NaGe2VO6 [C2/c] was studied in r2SCAN+U, where its band-gap shift per unit pressure equals 4.9 meV/GPa, its computed slope of Eg versus the natural logarithm of volume equals -0.45 eV, its computed V(∂Eg^dir/∂V) equals -0.45 eV, its slope of ln(magnetic moment) vs. ln(volume) equals 0.10 and its B equals 91.8 GPa.
KBe2(BO3)F2 [R32] was studied in r2SCAN, where its band-gap shift per unit pressure equals 221 meV/GPa, its computed slope of Eg versus the natural logarithm of volume equals -6.14 eV, its computed V(∂Eg^dir/∂V) equals -6.20 eV and its B equals 27.7 GPa. Measurements on KBe2(BO3)F2 (R32) find a bulk modulus of 32 GPa (synchrotron powder XRD to 9.7 GPa).
Within r2SCAN+rVV10, BaSrGeSe4 [P21/m] is found to have a band-gap shift per unit pressure of -47.2 meV/GPa, a computed slope of Eg versus the natural logarithm of volume of 1.61 eV, a computed V(∂Eg^dir/∂V) of 0.82 eV and a B of 34.0 GPa.
Within r2SCAN+rVV10, Mn2GeSe4 [I-4] is found to have a band-gap shift per unit pressure of -32.5 meV/GPa, a computed slope of Eg versus the natural logarithm of volume of 1.25 eV, a computed V(∂Eg^dir/∂V) of -0.62 eV, a slope of ln(magnetic moment) vs. ln(volume) of 0.15 and a B of 38.5 GPa.